DFT results

AlAs4NSb4 (space group I-4, No. 82) / AM05 / volume 23.8 Å³ per atom
Bi6O14TeTi3 (space group Pnc2, No. 30) / r²SCAN / volume 14.5 Å³ per atom
V3Al (space group P4/mmm) / HSE06 / volume 13.5 Å³ per atom
NaCrP2O7 (space group C2) / r²SCAN+U / volume 10.8 Å³ per atom
Mo10Ta4TiW (space group Cmmm, No. 65) / TM / volume 16.1 Å³ per atom
AlBaCu2 (space group R-3m, No. 166) / PET-MAD-S 1.6 (machine-learned potential) / volume 23.1 Å³ per atom
TbGa3 (space group P63/mmc) / r²SCAN / volume 19.2 Å³ per atom; vs measured: TbGa3 (Pm-3m): volume 19.67 Å³/atom (diffraction)
CaCdSbI (space group R-3m) / r²SCAN+rVV10 / volume 33.3 Å³ per atom
O9P3RbZn (space group R32, No. 155) / r²SCAN / volume 16.0 Å³ per atom
Pd3Si (space group Cmcm, No. 63), without spin polarization / r²SCAN / volume 14.5 Å³ per atom
Al3As4B (space group R3m, No. 160) / GFN1-xTB (tight binding) / volume 19.5 Å³ per atom
GeIn3Y2 (space group Pmm2, No. 25) / r²SCAN / volume 24.7 Å³ per atom
ε-FeHO2 / SevenNet-l3i5 (machine-learned potential) / volume 8.6 Å³ per atom; vs measured: volume 8.19 Å³/atom (diffraction)
LaLuO2Te (space group I4mm, No. 107) / SevenNet-l3i5 (machine-learned potential) / volume 20.4 Å³ per atom
ditungsten boride (W2B) (space group I4/mcm, No. 140) / r²SCAN / volume 12.3 Å³ per atom; vs measured: volume 12.26 Å³/atom (diffraction)
Hg2STe (space group P-4m2, No. 115), (001) plane strained biaxially by +1% / r²SCAN / volume 30.7 Å³ per atom
zinc diphosphide (ZnP2) (space group R3m, No. 160), (11-20) plane strained biaxially by +1% / BEEF-vdW / volume 16.8 Å³ per atom; vs measured: unstrained ZnP2 (P41212): volume 19.99 Å³/atom (diffraction)
ZnTe (space group P63/mmc), at 4 GPa / PET-MAD-S 1.6 (machine-learned potential) / volume 26.3 Å³ per atom; vs measured: ZnTe (F-43m) at ambient pressure: volume 28.22 Å³/atom (diffraction)
Bi2CaO6Pb (space group R3, No. 146) / r²SCAN / volume 15.6 Å³ per atom
Y2CoIr (space group Fm-3m) / r²SCAN / volume 19.8 Å³ per atom
Bi2Cs2InNa (space group Ibam, No. 72) / r²SCAN+rVV10 / volume 40.5 Å³ per atom
AlInO6Y2 (space group Cm, No. 8), (100) plane strained biaxially by -3% / PET-MAD-S 1.6 (machine-learned potential) / volume 12.4 Å³ per atom
CrTi2 (space group I4/mmm, No. 139) / GGA-PBEsol / volume 14.6 Å³ per atom
CoFe5Pt2 (space group I4/mmm, No. 139) / r²SCAN / volume 13.0 Å³ per atom